| Crystal | Symmetry | Case | Method | Remark | Result | expt. |
|---|---|---|---|---|---|---|
| Co1 O2 | Pbcn, No. 60 | - | r2SCAN+U | - | R at λ = 450 nm 31 %; R at λ = 550 nm 29 %; R at λ = 633 nm 35 %; R at λ = 650 nm 36 % | - |
| Br6 Eu4 O1 | P6_3mc, No. 186 | - | r2SCAN+rVV10 shifted to the HSE06 gap | - | direct-transition absorption onset at α = 1 × 10⁴ cm⁻¹ 3.32 eV; calculated absorption onset energy minus bandgap 0.20 eV; direct-transition absorption onset at α = 10 × 10⁴ cm⁻¹ 3.52 eV; optical absorption coefficient for vertical transitions at a wavelength of 589 nm 0.00 per μm; maximum theoretical PV efficiency for a 0.5-micrometer-thick absorber (direct absorption only) 2.0 % | - |
| Ni1 Si1 Zr1 | Pnma, No. 62 | - | HSE06 with spin–orbit coupling | - | intrinsic Seebeck coefficient along the c axis at 300 K -45 uV/K; intrinsic Seebeck coefficient along the c axis at 600 K -78 uV/K; intrinsic Seebeck coefficient along the c axis at 900 K -92 uV/K | - |
| TiW2Sb | P42/mmc | - | LDA (VWN) | - | calculated band-gap energy 0.00 eV | - |
| Al1 Mg3 Zn2 | Fd-3m, No. 227 | - | r2SCAN | - | number of 3d electrons per zinc atom in filled states 10; occupied Zn 3d band center relative to the Fermi level -7.95 eV; number of 3p electrons per aluminum atom in filled states 3.7; occupied Al 3p band center relative to the Fermi level -3.51 eV | - |
| Lu3ScHfN4 | Cm | +4.5% shear strain between [010] and [100] | WC | - | DOS near EF (about ±0.2 eV) 0.301 states/eV per atom | - |
| Ca1 H4 O4 P2 | C2/c, No. 15 | - | r2SCAN with spin–orbit coupling | - | energy separation of the spin-split valence bands 0.00 meV; valence-band spin-splitting strength αv 0.00 eV Å; conduction-electron spin splitting 0.00 meV; coefficient α of the linear-in-k spin splitting in the conduction band 0.00 eV Å | - |
| t-ZrO2 | - | Mg(i) | DD-RSH-CAM | further charges may be stable | (+1/+2) defect level above the top of the valence band 5.79 eV; (+1/+2) defect level below the bottom of the conduction band 0.87 eV | - |
| Cl1 Hf1 K2 Te2 | P6_3/mmc, No. 194 | - | r2SCAN+rVV10 | - | width of the hyperbolic energy window 0.00 eV; C* 9; lightness in CIE L*a*b* colour space 58; colour coordinate a* 0.00; b* component in CIE L*a*b* color space 9; α_sol (flat surface) 77 % | - |
| Ge2 Se1 Te1 | P2_1/m, No. 11 | - | r2SCAN | - | bulk modulus 23 GPa | Ge2 Se1 Te1 (alloy, R3m): bulk modulus = 43 GPa (synchrotron powder XRD in a diamond anvil cell) |
| Sr3LaTa3O12 | R3m | electrons | HSE06 with spin–orbit coupling | - | S (600 K, doping 1e+18 cm⁻³) -660 uV/K; S (600 K, doping 1e+19 cm⁻³) -462 uV/K; S (600 K, doping 1e+20 cm⁻³) -273 uV/K; S (600 K, doping 1e+21 cm⁻³) -118 uV/K | - |
| Al5 As2 Sb3 | R3m, No. 160 | - | r2SCAN | - | V/N 26.8 Å³ per atom | - |
| Ag2 Cl7 K3 | I4/mmm, No. 139 | - | r2SCAN+rVV10 | - | Re εr at 633 nm wavelength -0.30; Im(ε) at 633 nm 0.77 | - |
| Sr6SnSi2 | Immm | - | r2SCAN | - | hull distance 72 meV per atom; E_coh per atom 3.08 eV/atom; theoretical density 3.60 g/cm^3; formation energy with SOC -0.488 eV/atom | - |
| Al1 Cu1 Mg2 Se4 | I-42m, No. 121 | electrons | HSE06 with spin–orbit coupling | - | (PF/τ)_max (900 K, abs(S) ≥ 100 μV/K) 8.7 ×10¹⁰ W/(m K² s) | - |
| Ga1 Hf2 O4 | P2_1/c, No. 14 | - | r2SCAN | - | theoretical density 9.14 g/cm^3; E_hull (compound itself excluded from the hull) 107 meV per atom; E_coh per atom 7.00 eV/atom; density of states at the Fermi level 0.04 per eV per atom | - |
| S2 Sn1 | Fd-3m, No. 227 | - | PBEsol | - | signed birefringence (nε − nω) 0.000 | S2 Sn1 (CdI2 type, P-3m1): size of the birefringence = 0.69 (single crystal, at 690 nm) |
| Sb2 Te3 | Fdd2, No. 43 | - | HSE06 | - | calculated Eg^dir 0.34 eV; calculated energy gap including spin-orbit interaction 0.00 eV | Sb2 Te3 (phase not stated): band gap = 0.3 eV (approximate value, p-type) |
| Ag2 S1 Se2 Zr1 | Cmc2_1, No. 36 | - | PET-OMAD-S (machine-learned potential) | without LO-TO splitting | maximum zone-center phonon frequency (no LO-TO splitting) 366 cm^-1 | - |
| Bi1 Ca2 O6 Sc1 | R3, No. 146 | +3.38% shear strain between [0001] and [11-20] | PBEsol | - | lowest optical-branch frequency at the BZ center (negative for an imaginary mode) 168.9 cm^-1; mean electronic dielectric constant ε∞ 4.946; long-wavelength index of refraction (isotropic average) 2.224 | - |
| Ba2 Ge1 | Pnma, No. 62 | Ge(i), in the growth that favours it most | r2SCAN with HSE06 band edges | further charges may be stable | defect formation energy with EF halfway between the VBM and CBM 1.30 eV | - |
| CaZrO3(100) deposited on Bi2SiO5(110) | - | - | r2SCAN+rVV10 | - | ideal work of separation (W_sep) 1.49 J m-2; shortest nearest-neighbor distance across the interface 2.08 angstrom; interfacial dipole 0.915 eV | - |
| Am1 Cu1 O1 Se1 | P4/nmm, No. 129 | - | r2SCAN | - | number of 3d electrons per copper atom in filled states 9.8; occupied Cu 3d band center relative to the Fermi level -2.37 eV; number of 6d electrons per americium atom in filled states 1.3; occupied Am 6d band center relative to the Fermi level -4.26 eV; number of 5f electrons per americium atom in filled states 6.3; occupied Am 5f band center relative to the Fermi level -0.92 eV | - |
| PdAuNiSn2 | P3m1 | +1% biaxial strain in the (10-10) plane | PBEsol | - | lowest optical-branch frequency at the BZ center (negative for an imaginary mode) 58.49 cm^-1 | - |